HSEsol predicts that an ultrathin sheet of TiHf2S5Se has a calculated maximum gap around the Fermi energy of 1.358 eV and a calculated electronic gap between occupied and empty levels of 1.358 eV.
r2SCAN meta-GGA predicts that Cr3B4 (Immm, orthorhombic) has an absorptive part ε_2 of the complex permittivity for 633 nm light of 24.
PET-OMat-S (machine-learned potential) predicts that BaSrNi2Zn2Si2Ge2 (C222) (1 + 1 superlattice) has an elastic-constant Debye temperature T_D of 307.9 K.
a dielectric-dependent hybrid + SOC predicts that a β-Al0.75Ga1.25O3/β-Al0.5Ga1.5O3 heterostructure, strained to β-Ga2O3 (001) (remark: this method failed a lab check: barrier for holes) has a valence band offset ΔE_v (positive if lower in β-Al0.5Ga1.5O3) of -0.0936 eV.
r2SCAN meta-GGA predicts that Ru5Ta2Si (Pbam, orthorhombic) has a resistivity × MFP, worst axis of 24.4 ×10⁻¹⁶ Ω m².
HSE06 hybrid DFT gives VMgLiO4 (Cmcm, orthorhombic) a calculated smallest direct gap of 5.20 eV. When it is measured, the band gap is 3.43 eV (powder, UV-Vis diffuse reflectance).
HSE06 hybrid DFT gives the (001) surface of Cs2PSe5 (P-1) (ending in Se over Cs, from the bulk band edges) a surface ionization potential of 4.71 eV.
r2SCAN meta-GGA predicts that Ba5SrAu4 (C2/m) has a zz component of the Sr electric-field-gradient tensor in its principal axis system of 0.52 ×10²¹ V/m², an EFG asymmetry parameter η at the Sr site of 0.12, a magnitude of the Sr quadrupole coupling constant of 3.80 MHz and a highest ν_NQR(Sr) of 0.633 MHz.
r2SCAN+U predicts that Ce3O4Br (Cmcm, orthorhombic) has a per-atom electron population of the occupied Ce(5d) states of 1.2, an occupied Ce 5d band center relative to the valence band maximum of -4.72 eV, a per-atom electron population of the occupied Ce(4f) states of 1.2, an occupied Ce 4f band center relative to the valence band maximum of -0.49 eV, a per-atom electron population of the occupied O(2p) states of 4.7 and an occupied O 2p band center relative to the valence band maximum of -4.17 eV.
r2SCAN+U predicts that Ni4Cu3YO12 (Im-3, cubic) has a closest Cu–O contact distance of 1.86 Å, a closest Ni–O contact distance of 1.93 Å and a closest Y–O contact distance of 2.52 Å.
r2SCAN+rVV10 predicts that a sodium oxide (111) [Fm-3m]/Bi2In4S9 (101) [P2_1/m] junction has a work per unit area to separate the interface into two free surfaces of 0.681 J/m², a shortest interatomic distance across the interface of 2.11 Å and an interface dipole of -0.768 eV.
r2SCAN meta-GGA predicts that Zn4Cu4Y3 (Immm, orthorhombic) has a lightness in the CIE L*a*b* color space of 82, a CIE a* of 5, a b* coordinate in CIELAB colour space of 1 and a colour coordinate C* (CIELAB) of 5.
HSE06 hybrid DFT predicts that ZrY3Cs3S8 (R-3m, rhombohedral) has a calculated bandgap of 2.70 eV.
r2SCAN + SOC gives negative charge carriers (e⁻) in TiSrSi2O7 (Cmcm, orthorhombic) a (S²σ/τ)_max at T = 300 K of 14 ×10¹⁰ W/(m K² s), a (S²σ/τ)_max at T = 600 K of 17 ×10¹⁰ W/(m K² s) and a (S²σ/τ)_max at T = 900 K of 15 ×10¹⁰ W/(m K² s).
r2SCAN meta-GGA gives SnRh2Ba (P6_3/mmc, hexagonal) a mean Bader effective charge Q_B of Ba of 1.27 e, a mean Bader effective charge Q_B of Rh of -0.72 e and a mean Bader effective charge Q_B of Sn of 0.17 e.
r2SCAN meta-GGA predicts that AlIrCoHf (F-43m, cubic) has a closest Co–Al contact distance of 2.68 Å, a closest Hf–Co contact distance of 2.68 Å and a closest Hf–Ir contact distance of 2.68 Å.
PBEsol+D3(BJ) predicts that InAlS3 (Cmc21) has a formation energy from the elements of -0.95 eV per atom.
r2SCAN+U predicts that UB4O8 (C2/c, monoclinic) has a calculated smallest direct gap of 1.35 eV and a calculated band gap including spin-orbit coupling of 1.26 eV.
HSE06 hybrid DFT predicts that the V(P)^0 defect in Sc4PS4 (I4/m, tetragonal) (36-atom supercell, referenced to the pure elements) (remark: doubtful: it includes the strain energy of another functional's geometry) has a defect formation enthalpy ΔH_f of 3.39 eV.
r2SCAN+U shifted to the HSE06 gap predicts that Mn5SbP6O24 (P1, triclinic) has a static index of refraction (electronic only) of 1.76, an optical dielectric constant of 3.10, an index of refraction at 589 nm of 1.82, a birefringence in the long-wavelength limit of 0.083, a Δn(589 nm) of 0.101 and an E_onset (direct absorption, α = 1/μm) of 2.73 eV.
GW (G₀W₀@r2SCAN) predicts that barium hexafluorostannate (BaSnF6) (Fm-3m, cubic) (+1.6% biaxial strain parallel to (111), zero out-of-plane strain) has a calculated bandgap of 10.34 eV.
HSE06 hybrid DFT gives Zn2NbTi (P4/mmm, tetragonal) (under uniaxial strain of +2% in the [100] direction) (remark: without LO-TO splitting) a highest Γ-point phonon frequency of 288 cm⁻¹.
HSE06 hybrid DFT gives 6H-perovskite Ba4Sb2O9 (P6_3/mmc, hexagonal) a calculated smallest direct gap of 4.70 eV, a calculated band gap including spin-orbit coupling of 4.70 eV and a calculated minimum vertical band gap in the presence of SOC of 4.70 eV.
r2SCAN+rVV10 predicts that Sr8Sb5S (I-4, tetragonal) has a density of states at the Fermi energy including spin-orbit interaction of 0.43 per eV per atom.